Simulation summary

LuPtIn in #189 was studied in PBEsol with spin–orbit coupling, where its total e–ph coupling constant equals 0.47, its share of the total EPC constant due to the three lowest-frequency phonon branches equals 25 %, its SC transition temperature (Tc) equals 0.52 K, its anisotropic Tc equals 0.58 K, its critical temperature Tc estimated with McMillan's equation equals 0.60 K and its Allen–Dynes Tc equals 0.62 K. Within r²SCAN, Ca3Ge5 in #63 is found to have a σ_abs/V for a small spherical nanoparticle in water at λ = 400–700 nm of 12 μm²/μm³ and a σ_abs/V for a small spherical nanoparticle in water at λ = 700–1350 nm of 5.4 μm²/μm³. Ca3Cu11 in #71 was studied in r²SCAN, where its density of states at the Fermi energy equals 0.36 per eV per atom. Within r²SCAN, Hf2TaRu5Si2 in P4/mbm is found to have an intraband plasma frequency of 2.88 eV, a square root of the mean-square Fermi velocity of 3.78 ×10⁵ m/s, a ρλ of 24.3 ×10⁻¹⁶ Ω m², a smallest intraband plasma frequency of 0.54 eV, a ħω_p (max) of 4.94 eV and a product of resistivity and electron mean free path along the most favourable axis of 8.47 ×10⁻¹⁶ Ω m². Within HSE06, CrIr5 in #65 (in the CrCu5 lattice) is found to have a calculated electronic band gap of 0.00 eV. α-silver gallium oxide was studied in PET-OMat-S (machine-learned potential), where its V/N equals 12.5 A^3/atom. When AgGaO2 (Pna21) is measured, the volume is 13.59 Å³/atom (293 K, diffraction). Within r²SCAN+U, a nickel molybdate(110) slab in #63 (O termination above Mo and 3 O, from the bulk band edges) is found to have an E_vac − E_VBM of 9.73 eV. strontium thioaluminate in #66 was studied in r²SCAN, where its √⟨u_a²⟩ of S at 298 K equals 0.092 Å, its rms vibrational amplitude of S in the b direction at 298 K equals 0.107 Å and its rms thermal displacement of S atoms parallel to c at 298 K equals 0.106 Å.